rhombohedral Li3Au3Sn2 [R3m] / r2SCAN / V/N: 17.9 A^3/atom
hexagonal sodium yttrium oxide [P63/mmc] / r2SCAN+rVV10+SOC / V/N: 13.9 A^3/atom; vs expt.: NaYO2 (C2/c): volume 13.62 Å³/atom (diffraction)
monoclinic Mn3Pd5 [P2/m] / r2SCAN / V/N: 14.9 A^3/atom
tetragonal Ta3S2 [I4/mmm] / r2SCAN+rVV10 / V/N: 17.3 A^3/atom; vs expt.: Ta3S2 (Aem2): volume 18.05 Å³/atom (diffraction)
tetragonal AgCu5P [P4/mmm], +1.2% (100) biaxial strain / PBEsol / V/N: 13.2 A^3/atom
hexagonal Fe6GaGe2 [P-62m] / HSE06 (remark: doubtful) / V/N: 13.5 A^3/atom
orthorhombic Na4BaBr6 [Cmcm] / r2SCAN+rVV10 / V/N: 28.3 A^3/atom
hexagonal Ca3SeC3 [P-6m2], +1% (0001) biaxial strain / PBEsol / V/N: 18.8 A^3/atom
orthorhombic MoCo5RhGa [Pmmm] / SevenNet-l3i5 (machine-learned potential) / V/N: 12.2 A^3/atom
monoclinic Cs2NpBr8 [C2/m] / r2SCAN+rVV10 / V/N: 43.4 A^3/atom
orthorhombic Ir2CuPtAl4 [C222] / PBEsol / V/N: 13.7 A^3/atom
tetragonal NOClF4 [I4cm], under an applied pressure of 2 GPa / HSE06+D3 / V/N: 13.3 A^3/atom